crystal  space group  case  method  remark  result  experimental value
niobium arsenide (001) (I41md) grown on tantalum dioxide (100) (P42/mnm)  -  -  r2SCAN+rVV10  -  shortest distance across the interface 2.08 Å  -
SrIr2SnSb  P4/nmm  -  r2SCAN  -  E_form -0.57 eV atom⁻¹  -
tetragonal Ta5WV4  P4/mmm, No. 123  -  PBEsol  -  bulk modulus B0 212 GPa  -
hexagonal Ca3AgAl3Sn2  P-62m, No. 189  -  r2SCAN  -  E_form -0.49 eV atom⁻¹  -
rhombohedral SnSi3O6  R3, No. 146  constrained to the SnGe3O6 lattice  HSE06  -  calculated smallest direct gap 2.842 eV; harmonic average of the effective mass of holes over crystal directions 0.620 m0  -
monoclinic Li2MgCrRe2B6P12  Cm, No. 8  -  Slack's formula on r2SCAN's elastic constants  -  Slack-model lattice thermal conductivity κL at 300 K 14.0 W/mK  -
trigonal Ca2Au7Al12  P-3, No. 147  -  r2SCAN  -  ε2^inter(3 eV) 16; ε2^inter(5 eV) 4.6  -
monoclinic sodium zinc orthophosphate  P21/c, No. 14  -  r2SCAN  -  maximum phonon wavenumber 1161 1/cm; highest LO phonon frequency at Γ 1161 1/cm; first moment of the normalized phonon density of states 436 1/cm; TD derived from the average phonon frequency 836 K; maximum phonon gap width Δω_max 293 1/cm; zero-point energy (ZPE) 81.0 meV per atom  -
amorphous Ge33.33O66.67 (at.%)  -  carbon-on-germanium substitution, mean of the individual site values  HSE06  this method failed its lab check; a learned potential made the glass; often metastable  acceptor level (-1/0) above Ev 5.54 eV; acceptor level (-1/0) below Ec -0.30 eV  -
orthorhombic La2Ag4Zn5  Fmmm, No. 69  -  r2SCAN  -  ε1 at 633 nm -6.2; imaginary relative permittivity (2nk) at 633 nm 17  -
monoclinic Zr2RhIr  Pm, No. 6  -  r2SCAN  metallic, and in good metals electrons carry most of the heat  bulk modulus divided by modulus of rigidity 4.68; compressional wave velocity 4.51 km s⁻¹; transverse sound velocity 1.84 km s⁻¹; average sound speed v_avg 2.08 km s⁻¹; T_Debye 236 K; amorphous limit of the lattice thermal conductivity 0.66 W/mK  -
Re2C  P63/mmc  -  r2SCAN  -  bulk modulus B0 426 GPa  bulk modulus 405 GPa (powder XRD under compression)
tetragonal Ba2TeS  P4/mmm, No. 123  -  HSE06  -  calculated VBM–CBM gap 2.50 eV  -
monoclinic zirconium titanate  P2/c, No. 13  -  GW (G0W0 from r2SCAN)  -  calculated VBM–CBM gap 4.96 eV  ZrTiO4 (alloy, Pbcn): band gap 3.65 eV (diffuse reflectance at room temperature)
hexagonal ScAgSi  P-62m, No. 189  -  PBEsol  -  density of states N(E) averaged over approximately EF ± 0.2 eV 0.206 states/eV per atom  -
orthorhombic zirconium monosilicide  Cmcm, No. 63  -  MACE-MPA-0 (machine-learned potential)  doubtful: it relaxed to a cell whose proportions differ from the given one's by over 8%  average volume per atom 20.1 Å^3/atom  volume 17.49 Å³/atom (diffraction)
orthorhombic WSnS3Te  Imm2, No. 44  -  PBEsol  -  E_form -0.39 eV atom⁻¹  -
tetragonal BaCo2Si2  I4/mmm, No. 139  -  PBEsol  -  bulk modulus B0 78 GPa  -
As2O5  P212121  Mo on As's site, site 4a at 0.12 0.65 0.9  r2SCAN with HSE06 band edges  -  unpaired-spin count for q = +1 0.00; unpaired-spin count for q = 0 1  -
orthorhombic Sr2Cu3S2O3  Imm2, No. 44  -  MACE-MPA-0 (machine-learned potential)  doubtful: the cell and its end members may not have kept one structure  mixing enthalpy with respect to Immm Sr2Cu3O5 and Immm Sr2Cu3S5 125.0 meV per atom  -
tetragonal HfZr9In2  P4/mmm, No. 123  -  r2SCAN  -  elastic tensor component C11 134 GPa; elastic tensor component C12 81.9 GPa; elastic tensor component C13 76.8 GPa; elastic tensor component C33 143 GPa; elastic tensor component C44 68.0 GPa; elastic tensor component C66 73.3 GPa  -
Ba2CoCuN  P4/mmm  -  r2SCAN  -  average spin moment ms per Co site including the moments it induces 1.05 μB  -
orthorhombic Sc3Al2As3Se3  Pmm2, No. 25  -  PBEsol  -  harmonic average of the effective mass of holes over crystal directions 1.205 m0; highest Gamma-point phonon wavenumber of the calculated cell 343.0 1/cm; mixing enthalpy with respect to Pmm2 Al5As3Se3 and Pmm2 Sc5As3Se3 17.69 meV per atom  -
ScAg2Bi  P4/mmm  -  r2SCAN  -  resistivity × MFP, worst axis 33.2 ×10⁻¹⁶ Ω m²  -